Calculated properties

Q: What does DFT (r2SCAN) give for CuAlSe2 (No. 160)?
A: The density of electronic states at ε_F is 0.043 per eV per atom.

Task: estimate the DFT (r2SCAN) result for Hf6AuAl2 (No. 189).
Answer: 450 nm reflectance 55 %, 550 nm reflectance 55 %, 633 nm reflectance 52 % and 650 nm reflectance 52 %

Task: estimate the DFT (PBEsol) result for B1 NaF ((001) biaxial strain, ε = -1.6%).
Answer: calculated direct gap E_g,dir 6.313 eV
In experiments on unstrained NaF (Fm-3m), the band gap is 11.5 eV.

Task: estimate the DFT (r2SCAN) result for Sc2PbZrO6 (No. 146).
Answer: directional harmonic mean hole mass ⟨1/m_h*⟩⁻¹ 6.532 m₀

Task: estimate the hybrid DFT (HSE06) result for BaGa2Sb2O7 (No. 155).
Answer: calculated minimum direct band gap 4.65 eV, calculated band gap with SOC 4.37 eV and calculated lowest direct energy gap with spin–orbit effects 4.64 eV

Task: estimate the DFT (r2SCAN) result for Ca2Pd2Sn3 (No. 12).
Answer: bulk elastic modulus 70 GPa

Task: estimate the DFT (r2SCAN) result for LiB6C(010) (No. 38).
Answer: surface energy per unit area 2.33 J m-2

Task: estimate the DFT (r2SCAN) result for Y3Cu2Ga9(031) (No. 71).
Answer: work function φ 3.73 eV

Q: What does HSE06+SOC give for positive charge carriers (holes) in Sr2(NO3)(OH)3 (No. 189) (remark: The holes are so heavy that they may hop rather than move in bands, which the calculation assumes)?
A: The thermopower at 900 K for a doping level of 1e+18 cm⁻³ is 892 uV/K, the thermopower at 900 K for a doping level of 1e+19 cm⁻³ is 694 uV/K, the thermopower at 900 K for a doping level of 1e+20 cm⁻³ is 496 uV/K and the thermopower at 900 K for a doping level of 1e+21 cm⁻³ is 297 uV/K.

Task: estimate the r2SCAN+U result for Ba3MnTa2O9 (No. 164) (calculated at 300 K).
Answer: median free path ℓ of the phonons that carry heat 16 nm, median v_g (heat carriers) 2.6 km s⁻¹ and median lifetime of heat-carrying phonons 6.7 ps

Q: What does r2SCAN+D3(BJ)-ATM give for an As(i)[0] center in Ga7P3As3Sb (No. 8) (42-atom cell, μ_i = μ_i(pure element))?
A: The E_f is 3.30 eV.

Task: estimate the r2SCAN's bands fitted to HSE06's (with spin-orbit coupling) result for Cd3Te2S (No. 156).
Answer: E_g of the adopted band structure in HSE06 with spin-orbit interaction 0.69 eV

Q: What does r2SCAN+DMFT at 600 K with a fixed double counting, paramagnetic give for TiTa7Fe4Ir6Sn8 (No. 115) (double counting: fixed, bands: r2scan, kelvin: 600)?
A: The DMFT-calculated electronic gap of the paramagnet is 0.0 eV, the largest long-time local moment (z component, paramagnetic DMFT) is 0.66 Bohr magnetons and the largest equal-time local moment along one axis in DMFT is 1.78 Bohr magnetons.

Task: estimate the hybrid DFT (HSE06) result for RbLa2Br7 (No. 65).
Answer: calculated energy gap 4.26 eV

Q: What does hybrid DFT (HSE06) give for Na2Ba3PaS6 (No. 12)?
A: The calculated energy gap is 1.90 eV.

Q: What does LAK give for PbN3Br (No. 11) (lattice parameters set to PbN3Cl values)?
A: The median of the optical transition energies is 5.830 eV.

Q: What does DFT (r2SCAN) give for La2HfPt4Si3 (No. 115)?
A: The closest Pt–Si contact distance is 2.41 Å, the closest Hf–Pt contact distance is 2.62 Å and the closest La–Pt contact distance is 3.28 Å.

Task: estimate the r2SCAN+rVV10 result for PbThTe3 (No. 11).
Answer: volume per atom 34.5 Å3/atom

Q: What does DFT (r2SCAN) give for Pt6AlGe (No. 123)?
A: The DOS(E_F) (with SOC) is 0.41 per eV per atom.

Q: What does r2SCAN+D3(BJ) give for C20H16Br2 (No. 2) (P = 3 GPa)?
A: The CBM effective mass is 1.20 m₀.

Task: estimate the r2SCAN with HSE06 band edges result for the Co3Rh–a-ZrO2 interface (remark: a learned potential made the glass; doubtful).
Answer: p-type Schottky barrier 3.433 eV

Q: What does DFT (r2SCAN) give for Sc6MoSb2 (No. 189)?
A: The interband ε_2 at 0.5 eV is 49, the interband ε_2 at 0.75 eV is 36, the interband ε_2 at 1 eV is 26, the interband ε_2 at 1.25 eV is 25, the interband ε_2 at 1.5 eV is 25 and the interband ε_2 at 2 eV is 18.

Task: estimate the DFT (r2SCAN) result for CuAuF4 (No. 2).
Answer: single-crystal elastic constant C24 -5.1 GPa, single-crystal elastic constant C25 6.6 GPa, single-crystal elastic constant C26 -3.2 GPa, single-crystal elastic constant C34 -18.1 GPa, single-crystal elastic constant C35 24.6 GPa and single-crystal elastic constant C36 -5.8 GPa

Task: estimate the r2SCAN+rVV10 result for a B4C(010) (Cm)/SnSe(100) (Pnma) junction.
Answer: d_min (film–substrate) 1.97 Å

Task: estimate the HLE16 result for Na2SrMnP2O8 (No. 164) (lattice parameters set to Na2BaMnP2O8 values) (remark: doubtful).
Answer: directional harmonic mean hole mass ⟨1/m_h*⟩⁻¹ 2.372 m₀

Q: What does HSE06+SOC give for In4GeS3 (No. 139)?
A: The intrinsic electrical conductivity divided by the relaxation time at 300 K is 550 ×10¹⁸ per Ω m s, the intrinsic electrical conductivity divided by the relaxation time at 600 K is 540 ×10¹⁸ per Ω m s and the intrinsic electrical conductivity divided by the relaxation time at 900 K is 540 ×10¹⁸ per Ω m s.

Task: estimate the DFT (r2SCAN) result for the (151) surface of Y5Ge6 (Cmmm).
Answer: surface energy per unit area 0.90 J m-2

Task: estimate the r2SCAN+U result for Fe2VO4(AsO4) (Pmmn).
Answer: highest magnetic moment on any atom 3.96 Bohr magnetons, J_s 0.00 T and FM stabilisation energy against the most favourable competing order -24 meV per magnetic atom

Q: What does r2SCAN+rVV10 give for K4PuO4 (P-1)?
A: The total magnetic moment per atom is 0.00 Bohr magnetons per atom.

Q: What does r2SCAN+rVV10 with HSE06 band edges give for a CsPbF3(100) (Pm-3m)/Ca2ZnN2(001) (I4/mmm) heterostructure?
A: The valence band offset of CsPbF3 with respect to Ca2ZnN2 is -0.69 eV.

Task: estimate the r2SCAN+D3(BJ)-ATM result for a Se(S)[0] center (site 2 of 5) in a sheet of Hf2TiS5Se (27-atom supercell).
Answer: valence band maximum below the vacuum level 6.23 eV

Task: estimate the r2SCAN+U result for Cs2Ac2PuO6 (No. 12).
Answer: m(Pu) 3.57 Bohr magnetons